| compound | symmetry | system | functional | remark | result | measured |
|---|---|---|---|---|---|---|
| YZnPO | P4/nmm, #129 | - | r2SCAN shifted to the HSE06 gap | - | refractive index at long wavelengths 2.84; electronic permittivity 8.07; refractive index at 589 nm 3.09; birefringence at long wavelengths 0.177; birefringence at 589 nm 0.259; onset of direct absorption at 1 per μm 3.19 eV | - |
| In$_2$O(AsO$_4$) | P$\bar{1}$, #2 | holes in the valence band | r2SCAN + spin-orbit coupling | - | Seebeck coefficient at 300 K (doping 1e+18 per cm³) 701 μV/K; Seebeck coefficient at 300 K (doping 1e+19 per cm³) 502 μV/K; Seebeck coefficient at 300 K (doping 1e+20 per cm³) 306 μV/K; Seebeck coefficient at 300 K (doping 1e+21 per cm³) 126 μV/K | - |
| MgAgP | F-43m | - | DFT-r2SCAN | - | rms displacement along one axis at 298 K (Mg) 0.105 Å; rms displacement along one axis at 298 K (Ag) 0.131 Å; rms displacement along one axis at 298 K (P) 0.094 Å | - |
| CrTi3Se6S2 | P-3m1 | - | r2SCAN+rVV10 | - | density 4.91 g/cm³; energy above competing phases 51 meV/atom; cohesive energy 4.57 eV/atom; states at Fermi level 0.29 per eV per atom | - |
| inverse spinel magnesium orthostannate | Imma, #74 | - | r2SCAN shifted to the HSE06 gap | - | onset of direct absorption at 1 per μm 4.61 eV; calculated onset above band gap 0.14 eV; onset of direct absorption at 10 per μm 5.61 eV; direct absorption at 589 nm 0.00 per μm; efficiency of an ideal solar cell 0.5 μm thick by direct absorption 0.0 % | - |
| MgCdPdO4 | Imma | - | DFT-r2SCAN | - | mean electron effective mass 0.65 electron masses | - |
| NiCu$_{15}$ | P$\bar{6}$m2, #187 | - | DFT-r2SCAN | - | nearest neighbours (Cu–Cu) 2.51 Å; nearest neighbours (Ni–Cu) 2.52 Å | - |
| high-barium disilicate | - | F$_{\mathrm{O}}$ center, site 8f at 0.23 0.01 0.91 | r2SCAN with HSE06 band edges | - | transition level above valence band (+1/-1) 4.95 eV; transition level below conduction band (+1/-1) 1.62 eV | - |
| HfSeCl$_2$ | R3m, #160 | - | GLLB-SC | - | hole mass (harmonic mean over directions) 0.761 m_e | - |
| dicalcium manganate | I4/mmm, #139 | (110) facet, top layer a half-occupied layer of O, then Ca$_2$MnO$_2$, from the bulk band edges | DFT-HSE06 | - | surface electron affinity 4.44 eV | - |
| Cu$_3$AsTe$_4$ | I$\bar{4}$2m, #121 | - | DFT-r2SCAN | - | shear modulus 22 GPa; Young's modulus 58 GPa | - |
| EuCu5 | P6/mmm | - | DFT-PBEsol | - | resistivity at 300 K 11.0 μΩ cm | resistivity 10 μΩ cm (single crystal, along c, 295 K, current along [0001]) |
| Ba3In8Ga3 | C2/m | - | DFT-r2SCAN | - | nearest neighbours (In–Ga) 2.78 Å; nearest neighbours (In–In) 2.99 Å; nearest neighbours (Ba–In) 3.52 Å | - |
| cubic CuZrF6 | Fm-3m | - | HSE06+D3(BJ) | - | net magnetic moment 0.12 μB per atom | - |
| LiCaPuO$_5$ | C2/c, #15 | - | r2SCAN+U | - | net magnetic moment 0.00 μB per atom | - |
| TiTa$_3$C$_2$As$_2$ | P3m1, #156 | - | DFT-r2SCAN | - | absorption of a small sphere in water (400 to 700 nm) 13 μm²/μm³; absorption of a small sphere in water (700 to 1350 nm) 4.5 μm²/μm³ | - |
| NaPrTiO$_4$ | P4/nmm, #129 | holes in the valence band | r2SCAN + spin-orbit coupling | - | highest power factor over relaxation time (300 K) 19 ×10¹⁰ W/(m K² s); highest power factor over relaxation time (600 K) 35 ×10¹⁰ W/(m K² s); highest power factor over relaxation time (900 K) 46 ×10¹⁰ W/(m K² s) | - |
| VPd$_{14}$Ag | P4/mmm, #123 | - | DFT-r2SCAN | - | net magnetic moment 0.04 μB per atom | - |
| YbTaO4 | P2/c | at 300 K | DFT-r2SCAN | - | frequency below which heat is carried (50%) 65 cm-1; frequency below which heat is carried (90%) 307 cm-1 | - |
| RbTl$_2$NbBr$_8$ | P2/m, #10 | - | r2SCAN+rVV10 | - | field gradient Vzz (Nb) -4.90 ×10²¹ V/m²; field gradient's asymmetry (Nb) 0.06; quadrupole coupling size (Nb) 37.9 MHz; highest NQR line (Nb) 6.32 MHz | - |
| ferric vanadate | I4$_1$md, #109 | - | r2SCAN+U | - | formation energy -1.98 eV per atom | FeVO4 (P-1): formation enthalpy -277.72 kcal/mol (298 K) |
| Li$_2$Ca$_4$Si$_4$O$_{13}$ | P$\bar{1}$, #2 | - | r2SCAN shifted to the HSE06 gap | - | refractive index at 589 nm (at 17° from b) 1.64; refractive index at 589 nm (nearly perpendicular to the bc plane) 1.65; refractive index at 589 nm (at 35° from c) 1.66 | - |
| SrLiZnAs$_2$ | I$\bar{4}$m2, #119 | - | DFT-r2SCAN | - | density of states within about 0.2 eV of the Fermi level 0.398 states/eV per atom | - |
| La2Ni2Au | Cmmm | - | DFT-r2SCAN | - | states at Fermi level with spin-orbit coupling 0.77 per eV per atom | - |
| calcium pyrovanadate | C2/m, #12 | holes in the valence band | HSE06 + spin-orbit coupling | - | Seebeck coefficient at 600 K (doping 1e+18 per cm³) 818 μV/K; Seebeck coefficient at 600 K (doping 1e+19 per cm³) 619 μV/K; Seebeck coefficient at 600 K (doping 1e+20 per cm³) 421 μV/K; Seebeck coefficient at 600 K (doping 1e+21 per cm³) 227 μV/K | - |
| CuScTiS$_4$ | Imma, #74 | - | DFT-r2SCAN | - | interband ε2 (3 eV) 4.9; interband ε2 (5 eV) 6.4 | - |
| NiFe$_2$Al$_2$Te$_3$ | P$\bar{3}$m1, #164 | double counting: fixed, bands: r2scan, kelvin: 600, wavelength: 5000 | r2SCAN+DMFT at 600 K with no U on the anions and a fixed double counting | - | paramagnet's gap in DMFT's optics 0.0 eV; reflectance at 5000 nm by DMFT 70 %; absorption coefficient at 5000 nm by DMFT 16.1 per μm; weight of the conductivity under 0.5 eV by DMFT, as a share of the bands' 65 %; solar absorptance of a flat surface by DMFT 65 %; daylight transmittance of a metal's 10 nm film by DMFT 50 % | - |
| SrGe$_2$O$_5$ | P$\bar{1}$, #2 | - | DFT-r2SCAN | - | rms displacement at 298 K (Sr, a) 0.071 Å; rms displacement at 298 K (Sr, b) 0.077 Å; rms displacement at 298 K (Sr, c) 0.092 Å; rms displacement at 298 K (Ge, a) 0.064 Å; rms displacement at 298 K (Ge, b) 0.059 Å; rms displacement at 298 K (Ge, c) 0.058 Å | - |
| Zr$_4$Ni$_7$Ge$_6$ | Im$\bar{3}$m, #229 | - | DFT-r2SCAN | - | interband ε2 (3 eV) 17; interband ε2 (5 eV) 12 | - |
| intermetallic TbCu4In | F-43m, #216 | mobile electrons | r2SCAN + spin-orbit coupling | The undoped crystal's own electrons and holes change the coefficient by 10 μV/K or more up to 10²⁰ per cm³ at 300 K, up to 10²⁰ at 600 K and up to 10²⁰ at 900 K, and the second set's often at heavier doping and lower temperature too. Those values, of which some even have their sign reversed, hang on the overlap, and on giving electrons and holes the same relaxation time. r2SCAN can close a real gap. In the DFT code and without spin-orbit coupling, HSE06 gives these bands no gap | Seebeck coefficient at 600 K (doping 1e+18 per cm³) 6 μV/K; Seebeck coefficient at 600 K (doping 1e+19 per cm³) 2 μV/K; Seebeck coefficient at 600 K (doping 1e+20 per cm³) -33 μV/K; Seebeck coefficient at 600 K (doping 1e+21 per cm³) -59 μV/K | - |
| HgIn2Te2 | P21/m | - | r2SCAN+rVV10 | - | electrons per atom (filled shells, Hg 5d) 9.9; band centre from the Fermi level (filled shells, Hg 5d) -7.20 eV; electrons per atom (filled shells, In 5s) 1.5; band centre from the Fermi level (filled shells, In 5s) -4.92 eV; electrons per atom (filled shells, In 5p) 1.7; electrons per atom (filled shells, Te 5s) 1.7 | - |
| Ca2ZrS2Se2 | I4/mmm | - | DFT-r2SCAN | - | lattice constant a 4.906 Å; lattice constant c 15.11 Å; density 3.592 g/cm³; mean distance to the nearest neighbour 2.621 Å; shortest distance from Ca to its first shell of neighbours 2.833 Å; longest distance from Ca to its first shell of neighbours 3.521 Å | - |